Compound & Symmetry & System & Method & Remark & Result & measured \\
\hline
Ba$_2$Rh & P$\bar{3}$m1, no. 164 & cell parameters taken from Ba$_2$Au & SOGGA & - & DOS within ~0.2 eV of E$_F$ 0.750 states/eV per atom; mean Fermi speed 3.997 10⁵ m/s & - \\
Cs2UO2F4 & C2/m & - & r2SCAN meta-GGA & - & V$_{zz}$(Cs) -2.67 ×10²¹ V/m²; Cs-site field-gradient asymmetry parameter 0.59; absolute value of the nuclear quadrupole coupling constant of cesium 0.222 MHz; highest-frequency Cs NQR line 0.046 MHz; V$_{zz}$(U) 83.6 ×10²¹ V/m²; U-site field-gradient asymmetry parameter 0.50 & - \\
Sc$_2$ZrGaO & P4/mmm, no. 123 & - & DFT (PBEsol) & - & mean atomic volume 16.2 Å^3/atom & - \\
Sc2TiSnO7 & Cm & - & HLE16 & - & mean clamped-ion dielectric constant 3.916; directionally averaged long-wavelength refractive index 1.979 & - \\
rynersonite (calcium metatantalate) & - & - & HSE06 hybrid DFT & - & theoretical E$_g$^dir 5.11 eV; theoretical energy gap including spin-orbit interaction 5.09 eV; D$_{calc}$ 7.38 g/cm3; energy relative to competing phases -25 meV atom⁻¹ & CaTa2O6 (phase not stated): band gap 4.0 eV \\
Al2.5Fe1.5C3 & R-3m & random alloy & r2SCAN meta-GGA & - & mean absolute spin magnetic moment within Fe atomic spheres 2.65 Bohr magnetons; mean absolute spin magnetic moment within C atomic spheres 0.05 Bohr magnetons & - \\
CuInO3 & R3m & - & r2SCAN meta-GGA & may be too low, without LO-TO splitting & high-frequency edge of the phonon DOS 713 cm-1 & - \\
Na2Ta4O11 & R-3c & - & PBE0 & - & theoretical band gap 5.82 eV & band gap 4.1 eV (powder, UV-vis diffuse reflectance) \\